Calculated properties

1. intermetallic LaZr$_{2}$Ni$_{9}$ (No. 166): r2SCAN E above hull 38 meV per atom, cohesive energy 5.11 eV per atom, total density of states (TDOS) at E$_{F}$ 0.80 per eV per atom, bare electronic specific heat coefficient γ 22.7 mJ/(mol K²), ρ 8.57 g/cm^3
2. intermetallic Ca$_{4}$MgPd$_{5}$ (No. 123): r2SCAN E above hull 36 meV per atom, cohesive energy 3.70 eV per atom, total density of states (TDOS) at E$_{F}$ 0.34 per eV per atom, bare electronic specific heat coefficient γ 8.0 mJ/(mol K²), ρ 5.85 g/cm^3
3. C$_{16}$H$_{20}$CaO$_{12}$P$_{2}$ (No. 2): r2SCAN+rVV10 lattice vibrational entropy at 50 K 56 J/(mol K), lattice vibrational entropy at 100 K 163 J/(mol K), lattice vibrational entropy at 200 K 357 J/(mol K), lattice vibrational entropy at 298 K 536 J/(mol K), lattice vibrational entropy at 600 K 1005 J/(mol K), lattice vibrational entropy at 1000 K 1474 J/(mol K)
4. MgZr6N (P-1): r2SCAN E above hull 98 meV per atom, cohesive energy 5.51 eV per atom, total density of states (TDOS) at E$_{F}$ 0.77 per eV per atom, bare electronic specific heat coefficient γ 14.56 mJ/(mol K²), ρ 5.82 g/cm^3
5. intermetallic NbIrCo$_{4}$ (No. 216): PBEsol+DMFT γ$_{el}$ 86.22 mJ/(mol K²)
6. Ca$_{2}$ScSe$_{3}$ (calcium scandium selenide) (No. 70): r2SCAN E above hull 55 meV per atom, cohesive energy 4.74 eV per atom, total density of states (TDOS) at E$_{F}$ 0.44 per eV per atom, bare electronic specific heat coefficient γ 6.18 mJ/(mol K²), ρ 4.21 g/cm^3
7. intermetallic Sr$_{2}$Au$_{3}$Zn$_{5}$ (No. 72): r2SCAN E above hull 17 meV per atom, cohesive energy 2.61 eV per atom, total density of states (TDOS) at E$_{F}$ 0.43 per eV per atom, bare electronic specific heat coefficient γ 10.0 mJ/(mol K²), ρ 8.68 g/cm^3, energy of formation including the spin-orbit interaction -0.493 eV per atom
8. FeCoB$_{2}$ (iron cobalt boride) (No. 119): r2SCAN, quasi-harmonic to first order, at constant pressure, with the electrons' part, if any C$_{P}$ (r²SCAN, T = 300 K) 73.2 J/(mol K)
9. intermetallic VRh$_{6}$Al (No. 123): r2SCAN E above hull 30 meV per atom, cohesive energy 5.59 eV per atom, total density of states (TDOS) at E$_{F}$ 0.67 per eV per atom, bare electronic specific heat coefficient γ 12.64 mJ/(mol K²), ρ 10.67 g/cm^3
10. intermetallic YbAg$_{2}$ (No. 74): r2SCAN E above hull 0.0 meV per atom, cohesive energy 2.89 eV per atom, total density of states (TDOS) at E$_{F}$ 0.57 per eV per atom, bare electronic specific heat coefficient γ 4.05 mJ/(mol K²), ρ 9.67 g/cm^3, energy of formation including the spin-orbit interaction -0.306 eV per atom
11. AgCu$_{4}$F$_{8}$ (silver copper fluoride) (No. 12): r2SCAN+U E above hull 146 meV per atom, total density of states (TDOS) at E$_{F}$ 0.90 per eV per atom, bare electronic specific heat coefficient γ 27.6 mJ/(mol K²), ρ 4.50 g/cm^3
12. BaTl3 (Cmcm): r2SCAN E above hull 4 meV per atom, cohesive energy 2.46 eV per atom, total density of states (TDOS) at E$_{F}$ 0.55 per eV per atom, bare electronic specific heat coefficient γ 5.16 mJ/(mol K²), ρ 9.44 g/cm^3, energy of formation including the spin-orbit interaction -0.440 eV per atom
13. La$_{8}$GeAs$_{3}$Te$_{4}$ (No. 166): r2SCAN+rVV10 E above hull 0.0 meV per atom, cohesive energy 5.38 eV per atom, total density of states (TDOS) at E$_{F}$ 0.41 per eV per atom, bare electronic specific heat coefficient γ 15.5 mJ/(mol K²), ρ 6.28 g/cm^3, energy of formation including the spin-orbit interaction -1.812 eV per atom
14. Pt4CoAl5 (P4/mmm), on the lattice of Rh4CoAl5: PBEsol+DMFT γ$_{el}$ 11.33 mJ/(mol K²)
15. intermetallic La$_{4}$IrSn$_{8}$ (No. 25): r2SCAN E above hull 43 meV per atom, cohesive energy 4.48 eV per atom, total density of states (TDOS) at E$_{F}$ 0.51 per eV per atom, bare electronic specific heat coefficient γ 15.6 mJ/(mol K²), ρ 7.59 g/cm^3, energy of formation including the spin-orbit interaction -0.715 eV per atom
16. intermetallic Y$_{3}$Cu$_{2}$Au (No. 164): r2SCAN E above hull 28 meV per atom, cohesive energy 4.38 eV per atom, total density of states (TDOS) at E$_{F}$ 0.50 per eV per atom, bare electronic specific heat coefficient γ 7.02 mJ/(mol K²), ρ 7.56 g/cm^3, energy of formation including the spin-orbit interaction -0.466 eV per atom
17. intermetallic PdIn$_{3}$Sn (No. 12): r2SCAN E above hull 113 meV per atom, cohesive energy 3.10 eV per atom, total density of states (TDOS) at E$_{F}$ 0.40 per eV per atom, bare electronic specific heat coefficient γ 4.70 mJ/(mol K²), ρ 7.77 g/cm^3, energy of formation including the spin-orbit interaction -0.191 eV per atom
18. Nb$_{5}$Pd$_{4}$P$_{4}$ (niobium palladium phosphide) (No. 87): r2SCAN 300 K volume 15.16 A^3/atom, mass density at room temperature 8.54 g/cm^3, bulk modulus without zero-point or thermal effects 200 GPa, bulk modulus at 0 K 196 GPa, bulk modulus at room temperature 191 GPa, C$_{p}$(300 K) 303 J/(mol K) [lab value: volume = 14.86 Å³/atom (295 K, diffraction)]
19. LaY$_{3}$O$_{6}$ (lanthanum yttrium oxide) (No. 206): r2SCAN constant-volume heat capacity at 50 K 29 J/(mol K), constant-volume heat capacity at 100 K 87 J/(mol K), constant-volume heat capacity at 200 K 170 J/(mol K), constant-volume heat capacity at 298 K 206 J/(mol K), constant-volume heat capacity at 600 K 237 J/(mol K), constant-volume heat capacity at 1000 K 245 J/(mol K)
20. Ba2CaGa2As4 (C2/m): r2SCAN+rVV10 constant-volume heat capacity at 50 K 90.0 J/(mol K), constant-volume heat capacity at 100 K 163.8 J/(mol K), constant-volume heat capacity at 200 K 205.2 J/(mol K), constant-volume heat capacity at 298 K 216.0 J/(mol K), constant-volume heat capacity at 600 K 222.3 J/(mol K), constant-volume heat capacity at 1000 K 224.1 J/(mol K)
21. 4H-Cu (P63/mmc): r2SCAN λ$_{e}$-ph 0.14, relative contribution of the three lowest phonon branches to λ 34 %, superconducting transition temperature 0.00 K, superconducting critical temperature T$_{c}$ (anisotropic calculation) 0.00 K, γ (with electron-phonon mass enhancement) 0.79 mJ/(K² mol of formula units), N_↑(E$_{F}$) + N_↓(E$_{F}$) 0.30 per eV per atom [lab value: Cu (Fm-3m): electron–phonon coupling constant = 0.08 (femtosecond pump-probe reflectivity), Sommerfeld coefficient = 0.695 mJ/(mol K²) (critically evaluated literature value)]
22. BaMg2CoH8 (P-3m1): r2SCAN E above hull 0.0 meV per atom, cohesive energy 2.81 eV per atom, total density of states (TDOS) at E$_{F}$ 0.14 per eV per atom, bare electronic specific heat coefficient γ 4.0 mJ/(mol K²), ρ 3.42 g/cm^3
23. Sc4CoPt (C2/c): r2SCAN E above hull 62 meV per atom, cohesive energy 4.98 eV per atom, total density of states (TDOS) at E$_{F}$ 0.80 per eV per atom, bare electronic specific heat coefficient γ 11.40 mJ/(mol K²), ρ 6.02 g/cm^3, energy of formation including the spin-orbit interaction -0.560 eV per atom
24. Ti2InN (P63/mmc): PBEsol+DMFT γ$_{el}$ 7.340 mJ/(mol K²)